ordered Ta0.6Nb0.4 (001) (C2/m, No. 12), 10.3 Å slab; r2SCAN+rVV10; density of states within about 0.2 eV of the Fermi energy 1.155 states/eV per atom
ω-titanium, uniaxial strain ε = -0.5% along [1-100]; GGA-PBEsol; density of states within about 0.2 eV of the Fermi energy 0.946 states/eV per atom; average Fermi velocity 2.331 10⁵ m/s; free-carrier plasma energy averaged over all directions 3.302 eV; (ρλ)_avg over directions 13.72 10⁻¹⁶ Ω m²; strain energy per atom 0.228 meV atom⁻¹; axial stress under uniaxial loading (tensile positive) -0.825 GPa; vs measured: unstrained Ti (P63/mmc): plasma energy 2.52 eV (Drude fit by eye to infrared optical constants)
VNbCN (Pmm2), on the lattice of TaNbCN; WC; density of states within about 0.2 eV of the Fermi energy 0.807 states/eV per atom; average Fermi velocity 2.368 10⁵ m/s
L12 Fe3Ga (Pm-3m), -0.8% uniaxial strain along [001]; GGA-PBE; density of states within about 0.2 eV of the Fermi energy 0.462 states/eV per atom; spin polarization near the Fermi level -34.35 %; largest on-site spin moment 2.408 Bohr magnetons; strain energy per atom 0.116 meV atom⁻¹; axial stress under uniaxial loading (tensile positive) -0.340 GPa; vs measured: unstrained Fe3Ga (Fm-3m): ordered moment 1.7 μB (for Fe)
ε-zirconium(II) hydride (I4/mmm, No. 139); GGA-PBEsol; density of states within about 0.2 eV of the Fermi energy 0.194 states/eV per atom; average Fermi velocity 4.509 10⁵ m/s; G_Hill 34.95 GPa; VRH Young's modulus 96.86 GPa; elastic stiffness coefficient c11 245.1 GPa; elastic stiffness coefficient c12 95.94 GPa
Ag (Fm-3m); LDA; density of states within about 0.2 eV of the Fermi energy 0.251 states/eV per atom; average Fermi velocity 14.75 10⁵ m/s; free-carrier plasma energy averaged over all directions 9.451 eV; (ρλ)_avg over directions 8.230 10⁻¹⁶ Ω m²; vs measured: plasma energy 9.2 eV (Drude plasma energy)
TiNiSb (F-43m); r²SCAN; density of states within about 0.2 eV of the Fermi energy 0.992 states/eV per atom; average Fermi velocity 2.664 10⁵ m/s
C15 Laves phase TaV2; GGA-PBEsol; density of states within about 0.2 eV of the Fermi energy 1.304 states/eV per atom; free-carrier plasma energy averaged over all directions 3.483 eV; (ρλ)_avg over directions 8.556 10⁻¹⁶ Ω m²
simple cubic elemental bismuth; r²SCAN; density of states within about 0.2 eV of the Fermi energy 0.515 states/eV per atom; average Fermi velocity 17.76 10⁵ m/s
WRh3 (P63/mmc, No. 194), (0001) biaxial strain, ε = -2%; GGA-PBE; density of states within about 0.2 eV of the Fermi energy 0.776 states/eV per atom; mean in-plane normal stress in the tension-positive convention -12.07 GPa
AuCu3-type ScIn3; r2SCAN+rVV10; density of states within about 0.2 eV of the Fermi energy 0.459 states/eV per atom
VIr3 (Pm-3m, No. 221); r2SCAN+rVV10; density of states within about 0.2 eV of the Fermi energy 0.482 states/eV per atom; average Fermi velocity 5.188 10⁵ m/s
Sr2ZrNbO6 (P4/mmm); r2SCAN+rVV10; density of states within about 0.2 eV of the Fermi energy 0.225 states/eV per atom
L12 AuPd3; GGA-PBEsol; density of states within about 0.2 eV of the Fermi energy 1.255 states/eV per atom; average Fermi velocity 2.962 10⁵ m/s; G_Hill 54.94 GPa; VRH Young's modulus 150.9 GPa; elastic stiffness coefficient c11 237.5 GPa; elastic stiffness coefficient c12 178.2 GPa
SnGe (F-43m), +1.5% biaxial strain in the (001) plane; r²SCAN; density of states within about 0.2 eV of the Fermi energy 0.019 states/eV per atom; strain energy per atom 3.382 meV atom⁻¹; mean in-plane normal stress in the tension-positive convention 1.326 GPa
NbTaMo (I4mm, No. 107), with the lattice vectors of NbWMo; r²SCAN; density of states within about 0.2 eV of the Fermi energy 0.833 states/eV per atom; average Fermi velocity 5.490 10⁵ m/s
CaPd2P2 (I4/mmm, No. 139); optB88-vdW; density of states within about 0.2 eV of the Fermi energy 0.380 states/eV per atom
TiMoAl2 (I4/mmm); GGA-PBEsol; density of states within about 0.2 eV of the Fermi energy 0.591 states/eV per atom; average Fermi velocity 4.606 10⁵ m/s; free-carrier plasma energy averaged over all directions 5.010 eV; intraband plasma energy for polarisation parallel to the basal plane 4.441 eV; free-carrier plasma energy in the c direction 5.987 eV; (ρλ)_avg over directions 10.40 10⁻¹⁶ Ω m²
D022 vanadium trialuminide (I4/mmm, No. 139), (001) biaxial strain, ε = +2%; GGA-PBEsol (remark: doubtful); density of states within about 0.2 eV of the Fermi energy 0.222 states/eV per atom
Sr2PbO3 (Immm); GGA-PBE; density of states within about 0.2 eV of the Fermi energy 0.141 states/eV per atom
niobium dicarbide (P6/mmm, No. 191); GGA-PBEsol; density of states within about 0.2 eV of the Fermi energy 0.443 states/eV per atom; average Fermi velocity 8.412 10⁵ m/s
CdSi2 (P-3m1, No. 164); GGA-PBE; density of states within about 0.2 eV of the Fermi energy 0.244 states/eV per atom; average Fermi velocity 10.74 10⁵ m/s
C40 tantalum disilicide (P6222, No. 180); LDA; density of states within about 0.2 eV of the Fermi energy 0.361 states/eV per atom
CsCl-type AgCd; GGA-PBE; density of states within about 0.2 eV of the Fermi energy 0.247 states/eV per atom; average Fermi velocity 15.63 10⁵ m/s
B2 TiRu; r²SCAN; density of states within about 0.2 eV of the Fermi energy 0.225 states/eV per atom; average Fermi velocity 7.495 10⁵ m/s; free-carrier plasma energy averaged over all directions 4.711 eV; (ρλ)_avg over directions 16.57 10⁻¹⁶ Ω m²
D022 TaAl3 (I4/mmm), -3.6% biaxial strain in the (110) plane, other dimensions held; GGA-PBE; density of states within about 0.2 eV of the Fermi energy 0.135 states/eV per atom
TiGe3 (I4/mmm, No. 139); GGA-PBEsol; density of states within about 0.2 eV of the Fermi energy 0.599 states/eV per atom; average Fermi velocity 4.631 10⁵ m/s; free-carrier plasma energy averaged over all directions 5.818 eV; intraband plasma energy for polarisation parallel to the basal plane 6.074 eV; free-carrier plasma energy in the c direction 5.268 eV; (ρλ)_avg over directions 9.175 10⁻¹⁶ Ω m²
VNb3N4 (P-6m2); WC; density of states within about 0.2 eV of the Fermi energy 0.147 states/eV per atom
TaWTi2 (F-43m); PW91; density of states within about 0.2 eV of the Fermi energy 1.579 states/eV per atom; average Fermi velocity 3.781 10⁵ m/s; spin polarization near the Fermi level 0.05 %; largest on-site spin moment 0.478 Bohr magnetons
YPb3 (Pm-3m, No. 221); PBE+SOC (remark: doubtful); density of states within about 0.2 eV of the Fermi energy 0.515 states/eV per atom; average Fermi velocity 5.319 10⁵ m/s
HfAu2Al (Fm-3m, No. 225); GGA-PBEsol; density of states within about 0.2 eV of the Fermi energy 0.307 states/eV per atom; G_Hill 25.49 GPa; VRH Young's modulus 72.63 GPa; elastic stiffness coefficient c11 175.4 GPa; elastic stiffness coefficient c12 152.6 GPa; elastic stiffness coefficient c44 43.28 GPa
VSe2 (P-3m1), sheet, 1 layer; GGA-PBE; density of states within about 0.2 eV of the Fermi energy 0.584 states/eV per atom; spin polarization near the Fermi level -15.97 %; largest on-site spin moment 0.485 Bohr magnetons